{"formula": "Si₂SeS₃", "sg": "No. 5", "xc": "r2SCAN meta-GGA", "formation energy [eV per atom]": -0.7}
{"formula": "Zr₂LiAu", "sg": "No. 123", "xc": "MS-PBEl", "formation energy [eV per atom]": -0.3}
{"formula": "AuHf₈Zr₇O₃₂", "sg": "No. 1", "xc": "r2SCAN meta-GGA", "formation energy [eV per atom]": -3.5}
{"formula": "MgIn6WO12", "sg": "P-1", "xc": "r2SCAN+U", "formation energy [eV per atom]": -2.0}
{"formula": "irarsite (IrAsS)", "sg": "No. 198", "xc": "r2SCAN+rVV10", "formation energy [eV per atom]": -0.7}
{"formula": "SrHfTe₃", "sg": "No. 62", "xc": "r2SCAN+rVV10", "formation energy [eV per atom]": -1.3}
{"formula": "Mn₂TaTe₆", "sg": "No. 12", "xc": "r2SCAN+rVV10", "formation energy [eV per atom]": -0.4}
{"formula": "Mg₆AuIn", "sg": "No. 123", "xc": "r2SCAN meta-GGA", "formation energy [eV per atom]": -0.2}
{"formula": "Nb6VRh", "sg": "I4/mmm", "xc": "r2SCAN meta-GGA", "formation energy [eV per atom]": -0.1}
{"formula": "In3Al2P2Sb3", "sg": "R3m", "xc": "optB86b-vdW", "remark": "doubtful: it includes the strain energy of another functional's geometry", "formation energy [eV per atom]": -0.1}
{"formula": "CdZn₃Se₃Te", "sg": "No. 160", "xc": "HSE06 hybrid DFT", "formation energy [eV per atom]": -0.8}
{"formula": "Ge5STe4", "sg": "C2/m", "xc": "optB88-vdW", "formation energy [eV per atom]": -0.2}
{"formula": "SiBCP", "sg": "No. 156", "xc": "r2SCAN meta-GGA", "formation energy [eV per atom]": -0.2}
{"formula": "In₃AsSb₂", "sg": "No. 164", "case": "P-3m1 order with 17% unlike pairs", "xc": "HSE06 hybrid DFT", "remark": "doubtful: it includes the strain energy of another functional's geometry", "formation energy [eV per atom]": 0.0}
{"formula": "CdIn₂GeAs₄", "sg": "No. 121", "xc": "r2SCAN+rVV10", "formation energy [eV per atom]": -0.2}
{"formula": "Ca3Al2O6", "sg": "I4/mmm", "xc": "r2SCAN meta-GGA", "formation energy [eV per atom]": -3.2, "experiment": "Ca3Al2O6 (Pa-3): formation enthalpy = -3590 kJ/mol, or -3.38 eV/atom (298 K, thermochemical tables)"}